Computed values

compound; symmetry; functional; remark; result; experiment
Nb₅Ge₂As; I4/mcm; r²SCAN; metallic, and in good metals electrons carry most of the heat; "bulk over shear modulus 1.84; longitudinal sound speed 6.28 km/s; transverse sound speed 3.52 km/s; mean sound speed 3.92 km/s; Debye temperature 457 K; minimum lattice thermal conductivity 1.1 W/(m K)"; -
MnCuGa2; P4/mmm; r²SCAN; -; "log moment slope with log volume 1.08; hydrostatic bulk modulus 97.5 GPa"; -
Sr-hardystonite (strontium zinc silicate); -; r²SCAN; signs depend on the cell's orientation; "piezoelectric stress coefficient (e14) 0.06 C/m²; piezoelectric stress coefficient (e36) -0.10 C/m²"; -
delta-NaAsSe₂; -; r²SCANh; -; calculated least direct gap 1.82 eV; NaAsSe2 (Pc): band gap 1.75 eV (powder, optical absorption edge)
LaPdAl₄Ge₂; R3̄m; r²SCAN; -; resistivity times mean free path along worst axis 65.4 ×10⁻¹⁶ Ω m²; -
CuMgAuO₂; Cccm; r²SCAN; -; volume 17.8 Å³/atom; -
GeTe (germanium telluride); P3m1; r²SCAN+rVV10; -; "colour CIELAB (L*) 68; colour CIELAB (a*) 1; colour CIELAB (b*) -6; colour CIELAB (C*) 6"; -
CoSb₃ (cobalt triantimonide); Im3̄; r²SCAN with spin–orbit coupling; The undoped crystal's own electrons and holes change the coefficient by 10 μV/K or more up to 10¹⁸ per cm³ at 600 K and up to 10¹⁹ at 900 K, and the second set's often at heavier doping and lower temperature too. Those values hang on the gap, and on giving electrons and holes the same relaxation time. HSE06 gives these bands a gap of 0.65 eV; "undoped Seebeck coefficient with scattering by density of states (300 K) 642 μV/K; undoped Seebeck coefficient with scattering by density of states (600 K) 283 μV/K; undoped Seebeck coefficient with scattering by density of states (900 K) 189 μV/K"; -
NbRhAuZn; P4mm; r²SCAN; -; "wavelength (dip in reflectance) 400 nm; reflectance (dip in reflectance) 46 %"; -
C₈H₈N₆NiS₂; P2₁/c; r²SCAN+rVV10 shifted to the HSE06 gap; -; "refractive index at 589 nm (at 17° from c) 1.71; refractive index at 589 nm (at 35° from a) 1.79; refractive index at 589 nm (along b) 2.08"; -
Na₃PaGe₂Te₆; C2/m; r²SCAN+rVV10; -; formation energy -0.75 eV/atom; -
Cu2Al2SeS3; Pm; r²SCAN; -; calculated band gap 2.91 eV; -